With PBEsol, we obtain for MoTaNbC3 (#99) an enthalpy of formation of -0.41 eV per atom.
With rVV10, we obtain for Sm2O3 (C2/m) (remark: 4f levels left out) a calculated smallest valence-to-conduction band separation at the same k-point of 3.80 eV. As measured, Sm2O3 (B-form, C2/m) has an optical gap of 5.04 eV (film, 298 K, UV absorption edge).
With r²SCAN, at 300 K with vibrations, we obtain for MgSc2S4 (Fd-3m) an equilibrium volume at 300 K (r2SCAN + phonons) of 21.84 Å³/atom. Experimentally, it has a volume of 21.43 Å³/atom (diffraction).
Calculations on Sr3Pd4Ge2 (#12) with r2SCAN yield a bulk modulus K of 56 GPa.
With HSE06, we obtain for Ba5Sc6O14 (#36) a calculated smallest valence-to-conduction band separation at the same k-point of 5.06 eV and a calculated Eg^SOC of 5.05 eV.
Calculations on K2Hf2O5 (#52) (temp. 300 K) with r2SCAN yield a median heat-carrier MFP of 19 nm, a median heat-carrier speed of 2.4 km/s and a median lifetime of the phonons responsible for heat conduction of 6.1 ps.
Calculations on Nb6C2ON3 (#8) ((001) plane strained biaxially by +2.4%) with SevenNet-l3i5 (machine-learned potential) yield an energy relative to the unstrained structure of 16.14 meV atom⁻¹ and a mean in-plane stress σ∥ (positive = tensile) of 8.950 GPa.
Calculations on holes in TlIn3F10 (Pmma) with r²SCAN + SOC (remark: The holes are so heavy that they may hop rather than move in bands, which the calculation assumes) yield a 600 K Seebeck coefficient when doped to 1e+18 carriers per cubic centimeter of 802 μV K⁻¹, a 600 K Seebeck coefficient when doped to 1e+19 carriers per cubic centimeter of 604 μV K⁻¹, a 600 K Seebeck coefficient when doped to 1e+20 carriers per cubic centimeter of 405 μV K⁻¹ and a 600 K Seebeck coefficient when doped to 1e+21 carriers per cubic centimeter of 204 μV K⁻¹.
Calculations on BiCoPa2O8 (#82) with r²SCAN+U yield a Bi 6s electron count per atom (filled states) of 1.8, a bismuth 6s band centre (filled states only, valence band top at zero) of -7.67 eV, a Bi 6p electron count per atom (filled states) of 1.1, a bismuth 6p band centre (filled states only, valence band top at zero) of -4.37 eV, a Co 3d electron count per atom (filled states) of 6.8 and a cobalt 3d band centre (filled states only, valence band top at zero) of -4.98 eV.
Calculations on Zr8Si (I4/mmm) with r2SCAN yield a Re(ε) at 633 nm of -6.5 and an imaginary part of the dielectric constant at a wavelength of 633 nm of 20.
With HSE06, we obtain for Zr4NiPtGe2Si2 (#8) a DOS near EF (about ±0.2 eV) of 0.358 states/eV per atom.
Calculations on hcp Lu(10-10) grown on orthorhombic Ag3PS4(110) with r²SCAN+rVV10 (remark: this method failed a lab check: work of separation) yield a work of separation W_sep of 2.89 J m-2.